At the HSE06+D3 level, perovskite neodymium gallate shows a T<sub>Debye</sub> of 520 K. In experiments on it, the Debye temperature is 514.2 K (77 K, from elastic constants, ultrasonic elastic constants).